Calculations on Pt6Ca2GeP (No. 59) with DFT-r2SCAN yield a plasma energy ħω_p of 3.52 eV, an rms Fermi velocity ⟨v_F²⟩^(1/2) of 4.55 ×10⁵ m/s, a resistivity–mean free path product (ρλ) of 19.8 ×10⁻¹⁶ Ω m², a minimum plasma frequency of 3.05 eV, a maximum plasma frequency of 3.76 eV and a ρ0λ along the best axis of 16.4 ×10⁻¹⁶ Ω m².

With DFT-r2SCAN, we obtain for TlSr (No. 221) a plasma energy ħω_p of 5.88 eV, an rms Fermi velocity ⟨v_F²⟩^(1/2) of 9.25 ×10⁵ m/s and a resistivity–mean free path product (ρλ) of 13.6 ×10⁻¹⁶ Ω m².

With DFT-r2SCAN, we obtain for Ni6Y12Sr (No. 204) a plasma energy ħω_p of 0.92 eV, an rms Fermi velocity ⟨v_F²⟩^(1/2) of 1.56 ×10⁵ m/s and a resistivity–mean free path product (ρλ) of 93.7 ×10⁻¹⁶ Ω m².

With DFT-r2SCAN, we obtain for Fe3Ti2 (No. 139) a plasma energy ħω_p of 3.98 eV, an rms Fermi velocity ⟨v_F²⟩^(1/2) of 3.53 ×10⁵ m/s, a resistivity–mean free path product (ρλ) of 12.0 ×10⁻¹⁶ Ω m², a minimum plasma frequency of 3.90 eV, a maximum plasma frequency of 4.01 eV and a ρ0λ along the best axis of 11.2 ×10⁻¹⁶ Ω m².

With DFT-r2SCAN, we obtain for In4Rh5Nb (No. 123) a plasma energy ħω_p of 4.51 eV, an rms Fermi velocity ⟨v_F²⟩^(1/2) of 4.90 ×10⁵ m/s, a resistivity–mean free path product (ρλ) of 13.9 ×10⁻¹⁶ Ω m², a minimum plasma frequency of 4.24 eV, a maximum plasma frequency of 4.99 eV and a ρ0λ along the best axis of 13.0 ×10⁻¹⁶ Ω m².

Calculations on Pt3Ni2Mn (No. 65) with DFT-r2SCAN yield a plasma energy ħω_p of 4.25 eV, an rms Fermi velocity ⟨v_F²⟩^(1/2) of 3.62 ×10⁵ m/s, a resistivity–mean free path product (ρλ) of 12.7 ×10⁻¹⁶ Ω m², a minimum plasma frequency of 3.58 eV, a maximum plasma frequency of 4.73 eV and a ρ0λ along the best axis of 10.4 ×10⁻¹⁶ Ω m².

Experiment gives Pd2Si (P-62m) a plasma energy of 2.8 eV (Drude fit to optical constants). Calculations on Pd2Si (dipalladium silicide) (No. 166) with DFT-r2SCAN yield a plasma energy ħω_p of 6.14 eV, an rms Fermi velocity ⟨v_F²⟩^(1/2) of 10.0 ×10⁵ m/s, a resistivity–mean free path product (ρλ) of 13.3 ×10⁻¹⁶ Ω m², a minimum plasma frequency of 5.69 eV, a maximum plasma frequency of 6.35 eV and a ρ0λ along the best axis of 12.7 ×10⁻¹⁶ Ω m².

With DFT-r2SCAN, we obtain for Mn7Zr6 (No. 12) a plasma energy ħω_p of 2.02 eV, an rms Fermi velocity ⟨v_F²⟩^(1/2) of 1.72 ×10⁵ m/s, a resistivity–mean free path product (ρλ) of 22.4 ×10⁻¹⁶ Ω m², a minimum plasma frequency of 1.80 eV, a maximum plasma frequency of 2.14 eV and a ρ0λ along the best axis of 20.2 ×10⁻¹⁶ Ω m².

With DFT-r2SCAN, we obtain for Ni2LaCaP2 (No. 164) a plasma energy ħω_p of 3.61 eV, an rms Fermi velocity ⟨v_F²⟩^(1/2) of 5.26 ×10⁵ m/s, a resistivity–mean free path product (ρλ) of 21.3 ×10⁻¹⁶ Ω m², a minimum plasma frequency of 0.72 eV, a maximum plasma frequency of 4.39 eV and a ρ0λ along the best axis of 14.5 ×10⁻¹⁶ Ω m².

With DFT-r2SCAN, we obtain for AuPd2Mn (No. 123) a plasma energy ħω_p of 5.64 eV, an rms Fermi velocity ⟨v_F²⟩^(1/2) of 7.88 ×10⁵ m/s, a resistivity–mean free path product (ρλ) of 13.2 ×10⁻¹⁶ Ω m², a minimum plasma frequency of 5.59 eV, a maximum plasma frequency of 5.75 eV and a ρ0λ along the best axis of 13.1 ×10⁻¹⁶ Ω m².

Calculations on V4RhS8 (No. 2) with DFT-r2SCAN yield a plasma energy ħω_p of 0.51 eV, an rms Fermi velocity ⟨v_F²⟩^(1/2) of 1.26 ×10⁵ m/s, a resistivity–mean free path product (ρλ) of 260 ×10⁻¹⁶ Ω m², a minimum plasma frequency of 0.35 eV, a maximum plasma frequency of 0.69 eV and a ρ0λ along the best axis of 168 ×10⁻¹⁶ Ω m².

Calculations on CaRh5Sb2 (Immm) with DFT-r2SCAN yield a plasma energy ħω_p of 3.68 eV, an rms Fermi velocity ⟨v_F²⟩^(1/2) of 3.45 ×10⁵ m/s, a resistivity–mean free path product (ρλ) of 13.9 ×10⁻¹⁶ Ω m², a minimum plasma frequency of 3.20 eV, a maximum plasma frequency of 4.05 eV and a ρ0λ along the best axis of 11.9 ×10⁻¹⁶ Ω m².